Simulation summary

KSe$_3$ (#5) / HSE06+SOC / undoped conductivity over relaxation time (600 K) 9.1e-05 ×10¹⁸ per Ω m s / undoped conductivity over relaxation time (900 K) 0.0066 ×10¹⁸ per Ω m s
CsNaPtH$_2$ (#160) / HSE06 / calculated smallest direct gap 2.671 eV
MgO (#225), structure relaxed at the r²SCAN level / r²SCAN0 / calculated least direct gap 7.88 eV; vs measured: band gap = 7.7 eV (direct, optical)
wurtzite ZnO (P63mc), N on O's site next to N on O's site / HSE06 (remark: the host may rearrange around N_O–N_O(+3)) / transition level above valence band (+3/+2) 0.80 eV / transition level below conduction band (+3/+2) 1.73 eV
Mn$_3$Ag$_3$O$_4$ (#166) / PBEsol+SOC (remark: not the ground state) / net magnetic moment 1.40 μB/atom
Pb3(AsO4)Br3 (R3m) / HSE06 / calculated band gap 4.54 eV
LaNiC$_2$ (#38) / PBE0 / Debye temperature 500 K; vs measured: Debye temperature = 450 K (orthorhombic Amm2, ceramic, calorimetric, specific heat)
YWN$_3$ (#15) / r2SCAN / shear modulus 47 GPa / Young's modulus 117 GPa
La$_6$InGe$_2$S$_{14}$ (#143) / r2SCAN / states at the Fermi level 0.17 per eV per atom
SrSnSi$_3$O$_9$ (#188) / r2SCAN / gap slope with pressure 51.7 meV/GPa / calculated gap slope with log volume -6.16 eV / calculated least direct gap slope with log volume -6.00 eV / hydrostatic bulk modulus 119 GPa
2H-MoTe$_2$(0001) surface, top layer Te, then Mo, from the bulk band edges / HSE06 / surface ionization energy 5.07 eV; vs measured: surface ionisation energy = 4.9 eV ((0001) face, photoemission)
BaSr$_2$Ga$_2$ (#127) / r2SCAN / field gradient Vzz (Ba) 8.86 ×10²¹ V/m² / field gradient's asymmetry (Ba) 0.00 / quadrupole coupling size (Ba) 50.6 MHz / highest NQR line (Ba) 25.3 MHz / field gradient Vzz (Sr) 5.61 ×10²¹ V/m² / field gradient's asymmetry (Sr) 0.04
TiIrCuIn (F-43m), +1.6% biaxial strain in the (111) plane / LDA / volume 15.1 Å³/atom
MnPdAuIn (#216) / r2SCAN / calculated band gap 0.00 eV
HgCdNiF$_6$ (#163) / r²SCAN+U shifted to the HSE06 gap / refractive index at 589 nm (across c) 1.67 / refractive index at 589 nm (along c) 1.62
BaRu$_4$P$_{12}$ (#204) / r2SCAN / mean Bader charge (Ba) 1.29 e / mean Bader charge (Ru) 0.09 e / mean Bader charge (P) -0.14 e
Ni$_3$Sb$_2$ (#72) / HSEsol / calculated band gap 0.00 eV
RaSr$_2$Po$_3$ (#164) / r²SCAN+rVV10 / distance to the next valence band 0.00 eV
Hf2Sn2Ge4SO15 (Cm), far pair / HSE06 (remark: doubtful: it includes the strain energy of another functional's geometry) / interaction energy of the pair (negative for attraction) -0.617 eV
Cu2GeO3 (Cc) / r²SCAN+SOC (remark: The undoped crystal's own electrons and holes change the coefficient by 10 μV/K or more up to 10¹⁸ per cm³ at 300 K, up to 10²⁰ at 600 K and up to 10²¹ at 900 K, and the second set's often at heavier doping and lower temperature too. Those values, of which some even have their sign reversed, hang on the gap, and on giving electrons and holes the same relaxation time. r2SCAN usually makes a gap too narrow. HSE06 gives these bands a gap of 1.53 eV) / undoped conductivity over relaxation time (third, 300 K) 0.0065 ×10¹⁸ per Ω m s / undoped conductivity over relaxation time (third, 600 K) 0.36 ×10¹⁸ per Ω m s / undoped conductivity over relaxation time (third, 900 K) 1.7 ×10¹⁸ per Ω m s
ZrNiB$_4$ (#55) / r2SCAN / nearest neighbours (B–B) 1.70 Å / nearest neighbours (Ni–B) 2.17 Å / nearest neighbours (Zr–B) 2.50 Å
double perovskite Ca$_2$InSbO$_6$, n-type carriers / r²SCAN+SOC / Seebeck coefficient at 900 K (doping 1e+18 per cm³) -526 μV/K / Seebeck coefficient at 900 K (doping 1e+19 per cm³) -330 μV/K / Seebeck coefficient at 900 K (doping 1e+20 per cm³) -150 μV/K
LiAc$_3$Cr$_2$O$_9$ (#5) / HSE06 / calculated band gap 2.60 eV
PtO$_2$ (#166) / r²SCAN+rVV10 / field gradient Vzz (O) -8.08 ×10²¹ V/m² / field gradient's asymmetry (O) 0.00 / quadrupole coupling size (O) 5.00 MHz / highest NQR line (O) 1.50 MHz